Simulation summary

## MgGeN2 (R-3m)
SevenNet-l3i5 (machine-learned potential) results
isotropic shear modulus μ (Hill approximation): 87.51 GPa
Young's modulus (Voigt–Reuss–Hill average): 225.6 GPa
elastic stiffness coefficient c11: 342.3 GPa
elastic stiffness coefficient c12: 148.4 GPa
elastic stiffness coefficient c13: 62.32 GPa
elastic stiffness coefficient c33: 375.9 GPa

## KSnBi (P6_3mc)
PBEsol results
isotropic shear modulus μ (Hill approximation): 12.33 GPa
Young's modulus (Voigt–Reuss–Hill average): 31.04 GPa
elastic stiffness coefficient c11: 42.79 GPa
elastic stiffness coefficient c12: 16.35 GPa
elastic stiffness coefficient c13: 12.89 GPa
elastic stiffness coefficient c33: 28.08 GPa

## IrCu (Pmmn)
PET-OMAD-S (machine-learned potential) results
isotropic shear modulus μ (Hill approximation): 100.0 GPa
Young's modulus (Voigt–Reuss–Hill average): 263.2 GPa
ν (Hill average): 0.316
longitudinal acoustic velocity (polycrystalline average): 4.761 km s⁻¹
transverse sound velocity vt of the polycrystalline aggregate: 2.471 km s⁻¹
θD^el: 350.5 K

## CdZnTe2 (P-4m2)
PET-OMAD-S (machine-learned potential) results
isotropic shear modulus μ (Hill approximation): 18.05 GPa
Young's modulus (Voigt–Reuss–Hill average): 47.45 GPa
elastic stiffness coefficient c11: 70.80 GPa
elastic stiffness coefficient c12: 20.09 GPa
elastic stiffness coefficient c13: 35.76 GPa
elastic stiffness coefficient c33: 59.38 GPa

## defect chalcopyrite HgAl2Se4 (I-4)
PET-OMAD-S (machine-learned potential) results
isotropic shear modulus μ (Hill approximation): 19.54 GPa
Young's modulus (Voigt–Reuss–Hill average): 49.54 GPa
elastic stiffness coefficient c11: 51.57 GPa
elastic stiffness coefficient c12: 22.99 GPa
elastic stiffness coefficient c13: 29.74 GPa
elastic stiffness coefficient c33: 52.90 GPa

## IrPd3 (Pm-3m)
PET-OMAD-S (machine-learned potential) results
isotropic shear modulus μ (Hill approximation): 94.40 GPa
Young's modulus (Voigt–Reuss–Hill average): 248.6 GPa
highest Γ-point phonon frequency of the simulation cell: 230.1 cm-1
ΔE_mix vs. Fm-3m Pd and Fm-3m Ir: 133.1 meV atom⁻¹
ν (Hill average): 0.317
longitudinal acoustic velocity (polycrystalline average): 4.871 km s⁻¹

## AlB2N2P (I-4m2)
PET-MAD-S 1.6 (machine-learned potential) results
isotropic shear modulus μ (Hill approximation): 160.3 GPa
Young's modulus (Voigt–Reuss–Hill average): 382.1 GPa
elastic stiffness coefficient c11: 430.2 GPa
elastic stiffness coefficient c12: 28.56 GPa
elastic stiffness coefficient c13: 134.7 GPa
elastic stiffness coefficient c33: 417.7 GPa

## CdHgS2 (P-4m2)
LDA results
isotropic shear modulus μ (Hill approximation): 17.33 GPa
Young's modulus (Voigt–Reuss–Hill average): 47.91 GPa
elastic stiffness coefficient c11: 97.80 GPa
elastic stiffness coefficient c12: 44.85 GPa
elastic stiffness coefficient c13: 61.50 GPa

## AlBPSb (P3m1)
PET-OMAD-S (machine-learned potential) results
isotropic shear modulus μ (Hill approximation): 48.95 GPa
Young's modulus (Voigt–Reuss–Hill average): 123.7 GPa
elastic stiffness coefficient c11: 161.8 GPa
elastic stiffness coefficient c12: 58.32 GPa
elastic stiffness coefficient c13: 31.42 GPa
elastic stiffness coefficient c33: 220.7 GPa

## ScAlN2 (C2/m)
PET-OMAD-S (machine-learned potential) results
isotropic shear modulus μ (Hill approximation): 81.88 GPa
Young's modulus (Voigt–Reuss–Hill average): 213.3 GPa
highest Γ-point phonon frequency of the simulation cell: 697.3 cm-1
ν (Hill average): 0.302
longitudinal acoustic velocity (polycrystalline average): 8.929 km s⁻¹
transverse sound velocity vt of the polycrystalline aggregate: 4.753 km s⁻¹

## Ti3W3Al2 (R32)
PET-OMat-S (machine-learned potential) results
isotropic shear modulus μ (Hill approximation): 66.25 GPa
Young's modulus (Voigt–Reuss–Hill average): 175.2 GPa
elastic stiffness coefficient c11: 255.6 GPa
elastic stiffness coefficient c12: 115.6 GPa
elastic stiffness coefficient c13: 128.6 GPa
elastic stiffness coefficient c33: 223.5 GPa

## HfNiGe (F-43m)
PET-OMAD-S (machine-learned potential) results
isotropic shear modulus μ (Hill approximation): 72.99 GPa
Young's modulus (Voigt–Reuss–Hill average): 187.7 GPa
elastic stiffness coefficient c11: 246.1 GPa
elastic stiffness coefficient c12: 96.29 GPa
elastic stiffness coefficient c44: 71.74 GPa
ν (Hill average): 0.286

## AlB2As3 (I-4m2)
PBEsol results
isotropic shear modulus μ (Hill approximation): 75.59 GPa
Young's modulus (Voigt–Reuss–Hill average): 184.2 GPa
elastic stiffness coefficient c11: 223.2 GPa
elastic stiffness coefficient c12: 29.03 GPa
elastic stiffness coefficient c13: 66.35 GPa

## Mg4Zn3O7 (C2/m)
MACE-MPA-0 (machine-learned potential) results
isotropic shear modulus μ (Hill approximation): 88.75 GPa
Young's modulus (Voigt–Reuss–Hill average): 225.0 GPa
ν (Hill average): 0.268
longitudinal acoustic velocity (polycrystalline average): 7.578 km s⁻¹
transverse sound velocity vt of the polycrystalline aggregate: 4.268 km s⁻¹
θD^el: 659.1 K

## ScRu (Pm-3m), using the TiRu cell parameters
PET-MAD-S 1.6 (machine-learned potential) results
isotropic shear modulus μ (Hill approximation): 80.34 GPa
Young's modulus (Voigt–Reuss–Hill average): 214.6 GPa
elastic stiffness coefficient c11: 368.3 GPa
elastic stiffness coefficient c12: 141.5 GPa
elastic stiffness coefficient c44: 63.60 GPa
ν (Hill average): 0.335
experiment: unstrained ScRu (B2, Pm-3m): Young's modulus = 155 GPa

## TiNb2CN2 (P-6m2)
SevenNet-l3i5 (machine-learned potential) results
isotropic shear modulus μ (Hill approximation): 107.0 GPa
Young's modulus (Voigt–Reuss–Hill average): 279.2 GPa
elastic stiffness coefficient c11: 369.8 GPa
elastic stiffness coefficient c12: 164.8 GPa
elastic stiffness coefficient c13: 122.8 GPa
elastic stiffness coefficient c33: 623.7 GPa

## Bi3TeSe2 (P-3m1)
GFN1-xTB (tight binding) results
isotropic shear modulus μ (Hill approximation): 19.93 GPa
Young's modulus (Voigt–Reuss–Hill average): 53.41 GPa
elastic stiffness coefficient c11: 86.06 GPa
elastic stiffness coefficient c12: 39.16 GPa
elastic stiffness coefficient c13: 46.49 GPa
elastic stiffness coefficient c33: 66.74 GPa

## antifluorite Na2Te, under uniaxial strain of -2% in the [001] direction
PBEsol results
isotropic shear modulus μ (Hill approximation): 11.39 GPa
Young's modulus (Voigt–Reuss–Hill average): 28.92 GPa
E_strain: 1.068 meV atom⁻¹
uniaxial tensile stress (negative in compression): -0.534 GPa
ν (Hill average): 0.269

## NbTaN2 (P-3m1)
MACE-MPA-0 (machine-learned potential) results
isotropic shear modulus μ (Hill approximation): 166.1 GPa
Young's modulus (Voigt–Reuss–Hill average): 436.9 GPa
elastic stiffness coefficient c11: 626.9 GPa
elastic stiffness coefficient c12: 286.6 GPa
elastic stiffness coefficient c13: 257.6 GPa
elastic stiffness coefficient c33: 690.9 GPa

## TiW2 (P-3m1)
MACE-MPA-0 (machine-learned potential) results
isotropic shear modulus μ (Hill approximation): 96.19 GPa
Young's modulus (Voigt–Reuss–Hill average): 256.1 GPa
elastic stiffness coefficient c11: 373.7 GPa
elastic stiffness coefficient c12: 183.8 GPa
elastic stiffness coefficient c13: 201.4 GPa
elastic stiffness coefficient c33: 356.1 GPa

## MgGeO3 (R-3c)
PBEsol results
isotropic shear modulus μ (Hill approximation): 54.90 GPa
Young's modulus (Voigt–Reuss–Hill average): 140.5 GPa
elastic stiffness coefficient c11: 240.6 GPa
elastic stiffness coefficient c12: 103.8 GPa
elastic stiffness coefficient c13: 46.34 GPa

## ScInN2 (R3m), -1.6% biaxial strain in the (0001) plane
PBEsol results
isotropic shear modulus μ (Hill approximation): 43.82 GPa
Young's modulus (Voigt–Reuss–Hill average): 120.1 GPa
elastic stiffness coefficient c11: 241.9 GPa
elastic stiffness coefficient c12: 126.5 GPa
elastic stiffness coefficient c13: 99.70 GPa

## tetragonal BaO2 (I4/mmm)
PET-OMAD-S (machine-learned potential) results
isotropic shear modulus μ (Hill approximation): 39.10 GPa
Young's modulus (Voigt–Reuss–Hill average): 100.2 GPa
elastic stiffness coefficient c11: 137.5 GPa
elastic stiffness coefficient c12: 64.81 GPa
elastic stiffness coefficient c13: 35.81 GPa
elastic stiffness coefficient c33: 141.5 GPa

## rock salt BaO (Fm-3m)
PBEsol results
isotropic shear modulus μ (Hill approximation): 37.71 GPa
Young's modulus (Voigt–Reuss–Hill average): 97.52 GPa
elastic stiffness coefficient c11: 136.8 GPa
elastic stiffness coefficient c12: 49.37 GPa
elastic stiffness coefficient c44: 34.18 GPa
highest Γ-point phonon frequency of the simulation cell: 168.2 cm-1
experiment: shear modulus = 36.7 GPa, C11 = 125.7 GPa (single crystal, 293 K, ultrasonic), C12 = 50.03 GPa (rock salt, 298 K), C44 = 34.4 GPa (cubic, single crystal, 298 K)

## ZnO (Cmc2_1)
PBEsol results
isotropic shear modulus μ (Hill approximation): 39.80 GPa
Young's modulus (Voigt–Reuss–Hill average): 109.4 GPa
ν (Hill average): 0.375
longitudinal acoustic velocity (polycrystalline average): 5.902 km s⁻¹
transverse sound velocity vt of the polycrystalline aggregate: 2.643 km s⁻¹
θD^el: 389.2 K
experiment: ZnO (P63mc): Young's modulus = 123.5 GPa (ceramic, pore-free), longitudinal speed of sound = 6.33 km/s, transverse speed of sound = 2945 m/s (single crystal, thickness shear mode); ZnO (hexagonal, P63mc): shear modulus = 45 GPa (293 K, polycrystal average from single-crystal data); ZnO (wurtzite, P63mc): Poisson's ratio = 0.353 (Voigt average from measured single-crystal stiffnesses), Debye temperature = 416 K (calorimetric, low-temperature limit)

## B20 CoSi (P213)
PBEsol results
isotropic shear modulus μ (Hill approximation): 128.0 GPa
Young's modulus (Voigt–Reuss–Hill average): 326.4 GPa
elastic stiffness coefficient c11: 407.2 GPa
elastic stiffness coefficient c12: 158.6 GPa
elastic stiffness coefficient c44: 130.6 GPa
ν (Hill average): 0.275
experiment: C11 = 345.3 GPa (single crystal, 300 K), C12 = 133.2 GPa (single crystal, 6.5 K, sound velocities), C44 = 118.5 GPa (single crystal, 6.5 K, sound velocities)

## KLaO2 (R-3m)
PBEsol results
isotropic shear modulus μ (Hill approximation): 38.14 GPa
Young's modulus (Voigt–Reuss–Hill average): 97.15 GPa
elastic stiffness coefficient c11: 166.8 GPa
elastic stiffness coefficient c12: 59.36 GPa
elastic stiffness coefficient c13: 32.63 GPa

## Cu3Au-type ZnPt3
PBEsol results
isotropic shear modulus μ (Hill approximation): 82.73 GPa
Young's modulus (Voigt–Reuss–Hill average): 223.3 GPa
elastic stiffness coefficient c11: 317.7 GPa
elastic stiffness coefficient c12: 212.7 GPa
elastic stiffness coefficient c44: 112.2 GPa
ν (Hill average): 0.350

## T2-MgAl2C2, +1.6% biaxial strain parallel to (11-20)
PBEsol results
isotropic shear modulus μ (Hill approximation): 86.05 GPa
Young's modulus (Voigt–Reuss–Hill average): 210.0 GPa
E_strain: 5.179 meV atom⁻¹
average in-plane stress (σxx + σyy)/2 (tensile > 0): 4.618 GPa
ν (Hill average): 0.220

## rock salt SnTe
PET-OMAD-S (machine-learned potential) results
isotropic shear modulus μ (Hill approximation): 21.67 GPa
Young's modulus (Voigt–Reuss–Hill average): 55.76 GPa
elastic stiffness coefficient c11: 123.2 GPa
elastic stiffness coefficient c12: 3.70 GPa
elastic stiffness coefficient c44: 9.21 GPa
highest Γ-point phonon frequency of the simulation cell: 77.02 cm-1
experiment: shear modulus = 20.8 GPa (isotropic average of measured elastic constants), Young's modulus = 51.2 GPa (ultrasonic pulse echo), C11 = 109.3 GPa (cubic, 293 K), C12 = 7.5 GPa (298 K), C44 = 11.72 GPa (298 K)

## HAlO2 (Pmn2_1), +3% biaxial strain parallel to (001)
PBEsol results
isotropic shear modulus μ (Hill approximation): 129.2 GPa
Young's modulus (Voigt–Reuss–Hill average): 298.6 GPa
E_strain: 15.28 meV atom⁻¹
average in-plane stress (σxx + σyy)/2 (tensile > 0): 11.21 GPa
ν (Hill average): 0.155
experiment: unstrained HAlO2 (Pmn21): shear modulus = 145.2 GPa (single crystal, Brillouin scattering)

## NaLi2Rh3O6 (C2/m)
PET-OMAD-S (machine-learned potential) results
isotropic shear modulus μ (Hill approximation): 57.54 GPa
Young's modulus (Voigt–Reuss–Hill average): 149.7 GPa
highest Γ-point phonon frequency of the simulation cell: 564.1 cm-1
energy of mixing ΔE_mix (reference states: NaRhO2 and LiRhO2, both in space group R-3m): 17.86 meV atom⁻¹
ν (Hill average): 0.301
longitudinal acoustic velocity (polycrystalline average): 5.709 km s⁻¹